Compound  Space group  System  Functional  Result  experimental value
Si$_3$NbN$_4$  Pm$\bar{3}$m, #221  -  DFT-r2SCAN  minimum optical phonon frequency ω$_{min}$ at the Γ point (imaginary modes negative) -382.6 cm^-1  -
NiSn$_2$  P$\bar{3}$m1, #164  -  DFT-PBEsol  minimum optical phonon frequency ω$_{min}$ at the Γ point (imaginary modes negative) 85.99 cm^-1  -
hcp Ti  -  -  DFT-r2SCAN  minimum optical phonon frequency ω$_{min}$ at the Γ point (imaginary modes negative) 147.1 cm^-1  -
PtGe  P6$_3$/mmc, #194  -  DFT-PBEsol  minimum optical phonon frequency ω$_{min}$ at the Γ point (imaginary modes negative) 52.45 cm^-1  -
3R-MoSe$_2$  R3m, #160  -1% biaxial strain in the (0001) plane  PBE+D3(BJ)  minimum optical phonon frequency ω$_{min}$ at the Γ point (imaginary modes negative) 169.3 cm^-1  -
LiNO3  R-3c  biaxial ε∥ = +0.8%, (0001) plane  DFT-PBEsol  minimum optical phonon frequency ω$_{min}$ at the Γ point (imaginary modes negative) 128.2 cm^-1  -
IrCu  Pmmn  -  PET-OMAD-S (machine-learned potential)  minimum optical phonon frequency ω$_{min}$ at the Γ point (imaginary modes negative) 102.4 cm^-1  -
hcp Re  P6$_3$/mmc, #194  -1.5% biaxial strain in the (10-10) plane  PET-MAD-S 1.6 (machine-learned potential)  minimum optical phonon frequency ω$_{min}$ at the Γ point (imaginary modes negative) 118.3 cm^-1  -
K2PdC2  P-3m1  +1% uniaxial strain along [0001]  DFT-PBEsol  minimum optical phonon frequency ω$_{min}$ at the Γ point (imaginary modes negative) 53.10 cm^-1; basal-plane (⊥ c) lattice thermal conductivity at T = 300 K 1.995 W/m·K  -
TiGe$_3$  I4/mmm, #139  -  DFT-PBEsol  minimum optical phonon frequency ω$_{min}$ at the Γ point (imaginary modes negative) 47.72 cm^-1  -
MoCoRhCu  I$\bar{4}$m2, #119  -  PET-OMat-S (machine-learned potential)  minimum optical phonon frequency ω$_{min}$ at the Γ point (imaginary modes negative) 145.2 cm^-1  -
AlB2-type NbB$_2$  P6/mmm, #191  +1% uniaxial strain along [0001]  DFT-r2SCAN  minimum optical phonon frequency ω$_{min}$ at the Γ point (imaginary modes negative) 418.5 cm^-1; e-ph resistivity at 300 K (I ∥ ab) 10.15 μΩ-cm; phonon-limited electrical resistivity ρ$_c$ at 300 K 10.44 μΩ-cm; dimensionless electron–phonon coupling λ$_{el}$-ph 0.826; electron mean free path at 300 K 6.303 nm  unstrained NbB2 (P6/mmm): resistivity = 32 μΩ cm (300 K), resistivity = 12 μΩ cm (293 K), electron–phonon coupling constant = 0.36 (polycrystal, by McMillan's formula, McMillan formula from calorimetric Tc and Debye temperature)